{"formula": "CuAgHgGeS3Te", "sg": "#1", "xc": "r²SCAN-L", "energy of formation [eV per atom]": -0.25}
{"formula": "Y6Zn4GaSn intermetallic", "sg": "#12", "xc": "r²SCAN", "energy of formation [eV per atom]": -0.53}
{"formula": "Rb2CuCrS4", "sg": "Fddd", "xc": "r²SCAN+rVV10", "energy of formation [eV per atom]": -0.99}
{"formula": "LiH4WNS4", "sg": "#82", "xc": "r²SCAN+D3(BJ)", "energy of formation [eV per atom]": -0.67}
{"formula": "CsAlS2", "sg": "C2/c", "xc": "LDA", "remark": "doubtful: it includes the strain energy of another functional's geometry", "energy of formation [eV per atom]": -1.43}
{"formula": "Ca2Ag3Al intermetallic", "sg": "#69", "xc": "r²SCAN", "energy of formation [eV per atom]": -0.25}
{"formula": "K2PaS3 (potassium protactinium sulfide)", "sg": "#12", "xc": "r²SCAN+rVV10", "energy of formation [eV per atom]": -1.80}
{"formula": "ScMo2In4 intermetallic", "sg": "#139", "xc": "r²SCAN", "energy of formation [eV per atom]": 0.00}
{"formula": "Ag3NbS4", "sg": "Pmn21", "xc": "r²SCAN", "energy of formation [eV per atom]": -0.55}
{"formula": "AuRhS2 (gold rhodium sulfide)", "sg": "#166", "xc": "r²SCAN", "energy of formation [eV per atom]": -0.50}
{"formula": "scheelite strontium tungstate", "sg": "#88", "xc": "HSE06", "energy of formation [eV per atom]": -2.69, "experiment": "formation enthalpy -1639 kJ/mol (298 K, Barin's thermochemical tables)"}
{"formula": "Al2NP", "sg": "#26", "xc": "PBEsol", "energy of formation [eV per atom]": -0.87}
{"formula": "Mg6Rh2Pd intermetallic", "sg": "#164", "xc": "r²SCAN+rVV10", "remark": "doubtful: it includes the strain energy of another functional's geometry", "energy of formation [eV per atom]": -0.43}
{"formula": "RbKHg2As2 (rubidium potassium mercury arsenide)", "sg": "#164", "xc": "r²SCAN+rVV10", "energy of formation [eV per atom]": -0.45}
{"formula": "Pb2YPaS6", "sg": "R3", "xc": "r²SCAN+rVV10", "energy of formation [eV per atom]": -1.47}
{"formula": "HgGaC4N4S4", "sg": "#82", "xc": "PBEsol", "energy of formation [eV per atom]": 0.16}
{"formula": "Zr4RuAlC2 (zirconium ruthenium aluminum carbide)", "sg": "#187", "xc": "vdW-DF3-opt2", "energy of formation [eV per atom]": -0.63}
{"formula": "Zn16Ti16O47S", "sg": "P1", "xc": "r²SCANh", "energy of formation [eV per atom]": -2.62}
{"formula": "Pb2FeNbO6 (lead iron niobium oxide)", "sg": "#225", "xc": "PBEsol", "remark": "not the ground state", "energy of formation [eV per atom]": -1.76}
{"formula": "La2AlCrO6 (lanthanum aluminum chromium oxide)", "sg": "#148", "xc": "r²SCAN+U", "energy of formation [eV per atom]": -3.45}
{"formula": "BaCaCdAs2 (barium calcium cadmium arsenide)", "sg": "#36", "xc": "r²SCAN", "energy of formation [eV per atom]": -1.19}
{"formula": "tantalum diboride (TaB2)", "sg": "#59", "xc": "MACE-MPA-0 (machine-learned potential)", "energy of formation [eV per atom]": -0.37, "experiment": "TaB2 (P6/mmm): formation enthalpy -51.7 kcal/mol (298 K)"}
{"formula": "NiZnGa intermetallic", "sg": "#38", "xc": "r²SCAN", "energy of formation [eV per atom]": -0.28}
{"formula": "MgCu4Zn2", "sg": "I4/mmm", "xc": "r²SCAN", "energy of formation [eV per atom]": -0.05}